Calculations on Ga on Sr's site in Sr3Ga2O6 (I4/mmm) (site 2a at 0 0 0, in the growth that favours it most) with r2SCAN with HSE06 band edges yield a defect formation energy ΔH$_{D}$,q (q = +1, E$_{F}$ = E$_{V}$) of -0.41 eV and a defect formation energy ΔH$_{D}$,q (q = 0, E$_{F}$ = E$_{V}$) of 2.42 eV.

With DFT (r2SCAN), we obtain for MgAuP (P3m1) a mean atomic volume of 20.1 A^3/atom.

With DFT (r2SCAN), we obtain for Nb1 Rh2 Ti1 (P4/mmm, #123) an interband contribution to ε$_{2}$ at 0.5 eV of 43, an interband contribution to ε$_{2}$ at 0.75 eV of 43, an interband contribution to ε$_{2}$ at 1 eV of 48, an interband contribution to ε$_{2}$ at 1.25 eV of 52, an interband contribution to ε$_{2}$ at 1.5 eV of 39 and an interband contribution to ε$_{2}$ at 2 eV of 28.

Calculations on Ge2 I2 Te1 (R$\bar{3}$m, #166) with r2SCAN+rVV10 yield a bulk modulus B of 25 GPa.

Calculations on a (100) slab of iridium monoboride (Pnma, #62) (film 11.5 angstroms in thickness) with hybrid DFT (HSE06) (remark: doubtful: it includes the strain energy of another functional's geometry) yield a surface energy of 1.14 J m⁻².

Calculations on SrCaMgF6 (P-31c) with DFT (r2SCAN) yield a highest LO frequency of the IR-active modes of 528 cm⁻¹.

Calculations on P63/mmc Zr(0001) on Pbca ZnAs(001) with r2SCAN+rVV10 yield a closest atomic contact across the interface of 2.59 Å and a potential step due to the interface dipole of -0.14 eV.

Calculations on the (100) surface of Rh5Al6 (Immm) (ending in Rh5Al6 over Rh5Al6) with DFT (r2SCAN) yield a work function of 4.77 eV.

As measured, CaTa2O6 (Pnma) has a volume of 12.41 Å³/atom (diffraction). With SevenNet-l3i5 (machine-learned potential), we obtain for CaTa2O6 (C2/m) a mean atomic volume of 14.2 A^3/atom.

Calculations on Ac2N2Se (C2/c) with DFT (r2SCAN) yield an enthalpy of formation of -1.62 eV/atom.

With DFT (r2SCAN), we obtain for ZnGa2SiAs4 (I-42m) (at 300 K) a cubic anharmonic force as a percentage of the harmonic force at classical thermal displacements of 16, a percent of heat-carrying phonon scattering due to four-phonon processes of 9 and a tunnelling contribution as a percentage of thermal conductivity of 0.00.

Calculations on Ag3 F8 Hf1 (Pm$\bar{3}$m, #221) with DFT (r2SCAN) yield a free-carrier plasma frequency of 0.88 eV, a Fermi velocity v$_{F}$ (rms) of 0.78 ×10⁵ m/s, a bulk resistivity × electron mean free path of 52.6 ×10⁻¹⁶ Ω m² and a degree of spin polarization of the current of -100 %.

With r2SCAN+D3(BJ), we obtain for a free-standing 2D crystal of tetragonal bismuthyl chloride (2L) a surface ionization potential (IP) of 7.73 eV.

In experiments on Pb(OH)Cl (C2/m), the volume is 17.49 Å³/atom (diffraction). With rev-vdW-DF2, we obtain for paralaurionite (lead hydroxide chloride) a mean atomic volume of 17.7 A^3/atom.

With r2SCAN+U, we obtain for AgPu(PO4)2 (P-1) an E$_{hull}$ of 35 meV per atom and a ρ of 5.11 g/cc.

With r2SCAN+rVV10, we obtain for hexagonal Mg(0001) grown on rhombohedral RbTmO$_{2}$(0001), fit 3 (remark: this method failed a lab check: work of separation) a work of separation (WoS) of 0.238 J m⁻².

With hybrid DFT (HSE06), we obtain for zirconium-site tantalum ($\mathrm{Ta_{Zr}}$) in monoclinic zirconium oxide (remark: shallow levels aren't counted) a highest charge state in which the defect is stable of 1 e and a lowest stable q of 0 e.

Calculations on the (210) surface of CsSrF3 (Pm-3m) (ending in half a plane of CsF over SrF2, from the bulk band edges) with DFT (r2SCAN) yield a surface ionization potential (IP) of 6.88 eV.

In the lab, ZnF2 (P42/mnm) shows a = 4.703, c = 3.133 Å (tetragonal). With rVV10, we obtain for tetragonal zinc difluoride an a-axis lattice constant of 4.766 Å and a cell parameter along the c axis of 3.189 Å.

With r2SCAN+rVV10, we obtain for Mo1 O8 V2 (P$\bar{1}$, #2) a ρ of 3.85 g/cc, an energy relative to the most stable decomposition products of 36 meV per atom and a cohesive energy E$_{c}$ of 5.84 eV/atom.

With hybrid DFT (HSE06), we obtain for Ge1 In1 Se1 (R$\bar{3}$m, #166) a calculated electronic band gap of 0.57 eV.

With DFT (r2SCAN), we obtain for Ba1 Nb2 O4 (Pbcm, #57) a static dielectric constant ε$_{0}$ of 13.5.

With DFT (r2SCAN), we obtain for N2 O1 Zr2 (C2/m, #12) a magnetization M of 0.00 μ_B/atom.

With DFT (r2SCAN), we obtain for In1 Te1 Zr1 (P4/nmm, #129) a free-carrier plasma frequency of 4.11 eV, a Fermi velocity v$_{F}$ (rms) of 5.68 ×10⁵ m/s, a bulk resistivity × electron mean free path of 18.6 ×10⁻¹⁶ Ω m², a lowest Drude plasma frequency of 2.54 eV, an ω$_{p}$,max of 4.71 eV and a ρ$_{0λ}$ along the best axis of 14.9 ×10⁻¹⁶ Ω m².

With GFN1-xTB (tight binding), we obtain for ordered In$_{0.2}$Ga$_{0.8}$P (I$\bar{4}$m2, #119) a mean atomic volume of 23.0 A^3/atom.

Calculations on γ-brass Ag$_{9}$In$_{4}$ with DFT (r2SCAN) yield an Ag 4d orbital occupancy per atom of 9.8, an Ag 4d-band center vs. E$_{F}$ (occupied states) of -5.16 eV, an In 5s orbital occupancy per atom of 1.4, an In 5s-band center vs. E$_{F}$ (occupied states) of -5.82 eV, an In 5p orbital occupancy per atom of 2.5 and an In 5p-band center vs. E$_{F}$ (occupied states) of -3.25 eV.

With DFT (LDA), we obtain for In1 Pd3 (Pm$\bar{3}$m, #221) (+1.5% biaxial strain in (111), no Poisson relaxation) a softest optical mode frequency at q = 0 (negative if unstable) of 118.0 cm⁻¹.

With DFT (r2SCAN), we obtain for Fr1 O5 Rb5 Zn2 (Cm, #8) an electron DOS mass m$_{de}$ of 0.37 m₀, a N$_{C}$ (300 K) of 5.7e+18 cm⁻³, a ΔE to next CB of 1.82 eV, a hole mass of 13 m₀, a density of states effective mass of holes of 14 m₀ and a hole effective density of states (Nv) at 300 K of 1.4e+21 cm⁻³.

With r2SCAN+rVV10, we obtain for ordered MoSe$_{0.5}$S$_{1.5}$ (P3m1, #156) a ρ of 5.44 g/cc, an energy relative to the most stable decomposition products of 7 meV per atom and a cohesive energy E$_{c}$ of 4.91 eV/atom.

Calculations on a randomly substituted solid solution of Ca(Lu$_{x}$Al$_{1-x}$)$_{2}$O$_{4}$ (x = 0.625) (Pnma, #62) with DFT (r2SCAN) yield a ΔH$_{mix}$ of 69.3 meV per atom, a solid-solution interaction parameter W of 1.034 eV per shared site, a ρ of 6.87 g/cc and a relative volume of mixing ΔV$_{mix}$/V$_{Vegard}$ of 1.8 %.

Calculations on Sc4RhAg2In (R-3m) with DFT (r2SCAN) yield a reflectance (λ = 450 nm) of 41 %, a reflectance (λ = 550 nm) of 42 %, a reflectance (λ = 633 nm) of 46 % and a reflectance (λ = 650 nm) of 46 %.

With vdW-DF3-opt1, we obtain for Bi1 Cs1 Sn1 (P6$_{3}$mc, #186) (remark: doubtful: it includes the strain energy of another functional's geometry) an enthalpy of formation of -0.35 eV/atom.